Computed values

Within r2SCAN+rVV10, a neutral magnesium vacancy in Mg$_{3}$Se$_{2}$Te (Cc) (site 4a at 0.03 0.41 0.02, Mg-rich) is found to have a ΔE$_{f}$ of 4.58 eV.

Within DFT (r2SCAN), AsCaO$_{6}$Sb (P-31c) is found to have a calculated lowest direct energy gap with spin–orbit effects of 4.06 eV.

titanium(IV) sulfite (Ti(SO$_{3}$)$_{2}$) (P2$_{1}$/c) was studied in r2SCAN+U, where its cell volume per atom equals 13.2 Å^3/atom.

Within SevenNet-0 (machine-learned potential), GaCuAg4As (P4/mmm) (remark: doubtful: it relaxed to a cell whose proportions differ from the given one's by over 8%) is found to have a cell volume per atom of 18.3 Å^3/atom.

Within DFT (r2SCAN), the radium gold oxide RaAu$_{2}$O$_{4}$ (I4$_{1}$/a) is found to have a conduction-band effective mass of 8.20 m0.

BaCaZnMg intermetallic (F-43m) was studied in PET-OMat-S (machine-learned potential), where its lowest ω$_{opt}$(Γ) (< 0 if imaginary) equals 61.13 cm-1.

Within r2SCAN with HSE06 band edges, YGe on SiGe(001) is found to have an n-type Schottky barrier height of 0.621 eV and a p-type Schottky barrier height of 0.414 eV.

Experiment gives Al4C3 (R-3m) a band gap of 2.3 eV (single crystal, optical absorption). rhombohedral aluminium carbide was studied in hybrid DFT (HSE06), where its calculated band gap equals 2.18 eV.

Within DFT (r2SCAN), HfCrGe2 (Pbam) is found to have a calculated SOC-corrected band gap of 0.00 eV.

Within r2SCAN+rVV10, tetragonal MoSi$_{2}$(101) on tetragonal PbTiO$_{3}$(100) (remark: this method failed a lab check: work of separation) is found to have an ideal work of separation (W$_{sep}$) of 1.76 J/m^2.

Within DFT (r2SCAN), GeMn$_{7}$N$_{2}$ (P4/mmm) is found to have a bulk modulus K of 108 GPa.

Within hybrid DFT (HSE06), CaBiGaO5 (C2/c) is found to have a calculated band gap of 2.69 eV.

Within r2SCAN+U shifted to the HSE06 gap, groatite (CaH$_{2}$Mn$_{2}$NaO$_{12}$P$_{3}$) is found to have an energy at which direct absorption first reaches 1 per micrometre of 6.21 eV, a calculated blueshift of the absorption onset from the bandgap of 0.92 eV, an energy at which direct absorption first reaches 10 per micrometre of 7.63 eV, a direct contribution to the absorption coefficient at 589 nm of 0.00 per μm and a theoretical maximum power conversion efficiency of a 0.5 μm thick solar cell from direct absorption of 0.0 %.

The (001) surface of YScSn (P4/nmm) (8.1 Å film) was studied in DFT (r2SCAN), where its specific surface energy equals 0.75 J/m^2.

LaCu$_{2}$Ga intermetallic (R-3m) was studied in hybrid DFT (HSE06), where its calculated band gap equals 0.00 eV.

Li2ScGaBr6 (R3) was studied in r2SCAN+rVV10 shifted to the HSE06 gap, where its RI at 589 nm (polarization ⊥ c) equals 2.13 and its n (E ∥ c, λ = 589 nm) equals 2.14.

Within DFT (r2SCAN), Ti$_{5}$GaAl$_{4}$ intermetallic (P4/mmm) is found to have a root-mean-square Fermi velocity of 0.44 ×10⁶ m/s, a logarithmic average phonon frequency ω$_{log}$ of 23 meV, a ħω̄_2 of 26 meV, a product λ⟨ω²⟩ of electron-phonon coupling strength and mean-square phonon energy of 260 meV², a phonon energy at which the cumulative electron-phonon coupling λ(ω) reaches half its total of 23 meV and a maximum phonon energy of 42 meV.

AuCaSeTe$_{2}$Y (Cmcm) was studied in r2SCAN+rVV10, where its average net Bader charge per Ca atom equals 1.50 e, its average net Bader charge per Y atom equals 1.89 e, its average net Bader charge per Au atom equals -0.38 e, its average net Bader charge per Te atom equals -0.99 e and its average net Bader charge per Se atom equals -1.03 e.

Within r2SCAN+rVV10 and r2SCAN, TlYTe2 (R-3m) is found to have a centre of the most intense infrared absorption band of 130 cm-1, an integrated molar absorption coefficient of the strongest IR band of 646 km/mol, a sum of IR intensities of 935 km/mol and a frequency of the highest polar LO mode of 195 cm-1.

Within SevenNet-0 (machine-learned potential), tetragonal K2BaPtO4 (I-4m2) ((001)-plane biaxial strain: +1%) is found to have a cell volume per atom of 19.0 Å^3/atom.

ScRh5In4 (P4/mmm) was studied in DFT (r2SCAN), where its worst-axis ρ$_{0λ}$ equals 39.2 ×10⁻¹⁶ Ω m².

Within DFT (r2SCAN), the indium titanium oxide In$_{2}$Ti$_{2}$O$_{7}$ (C2/m) (at 300 K) is found to have a median mean free path of heat carriers of 47 nm, a median heat-carrier speed of 2.9 km s⁻¹ and a τ$_{median}$ of heat-conducting phonons of 13 ps.

Within DFT (r2SCAN), the lithium manganese oxide LiMn$_{3}$O$_{6}$ (Cm) is found to have a largest local moment of 3.14 μ_B, a saturation magnetisation μ_0M_s of 0.00 T and a lowest energy among non-FM spin configurations, referenced to FM of -32 meV per magnetic atom.

the titanium mercury chloride Ti$_{2}$HgCl$_{4}$ (C2/m) (at 1.5 GPa) was studied in HSE06+D3(BJ), where its calculated minimum vertical band gap equals 0.889 eV.

Within DFT (r2SCAN), ScPd5Al2 (I4/mmm) is found to have a calculated band gap of 0.00 eV.

Within DFT (r2SCAN), Li8PbO6 (R-3) is found to have a calculated band gap of 3.10 eV.

Ba$_{2}$Br$_{2}$CaClSb (P4/mmm) was studied in hybrid DFT (HSE06), where its enthalpy of formation equals -1.99 eV atom⁻¹.

Within r2SCAN+rVV10, a Sb(0001)/thortveitite-type Y$_{2}$Si$_{2}$O$_{7}$(111) stack (remark: this method failed a lab check: a work of adhesion's change between two substrates) is found to have a separation work of 0.37 J/m^2, an effective work of adhesion min(W$_{sep}$, 2γ_metal) of 0.37 J/m^2 and a Young contact angle θ$_{Y}$ of 77 deg.

Within DFT (r2SCAN), the strontium cadmium phosphide SrCd$_{2}$P$_{2}$ (P-3m1) is found to have a B/G of 1.59, a longitudinal speed of sound of 4.58 km s⁻¹, a shear wave velocity of 2.68 km s⁻¹, an average sound velocity of 2.97 km s⁻¹, a Debye temperature T$_{D}$ of 307 K and a κ$_{ph}$,min of 0.66 W/mK.

Within DFT (r2SCAN), BaSn2BrF5 (P4/nmm) is found to have an avg. Bader vol. (Ba) of 22.3 Å³, an avg. Bader vol. (Sn) of 20.4 Å³, an avg. Bader vol. (Br) of 34.9 Å³ and an avg. Bader vol. (F) of 13.3 Å³.

Within r2SCAN+rVV10 with HSE06 band edges, hexagonal BN(0001) on monoclinic LaVO$_{4}$(011) is found to have a valence band offset ΔE$_{v}$ (positive if lower in the substrate) of 1.20 eV and a conduction band offset ΔE$_{c}$ (positive if lower in the substrate) of 1.60 eV.

Within DFT (PBEsol), a lanthanum substitutional on tantalum in A15 AuTa$_{3}$ (Pm-3n) (1 in 24) is found to have a density of states within about 0.4 eV of the Fermi energy of 1.015 states/eV per atom.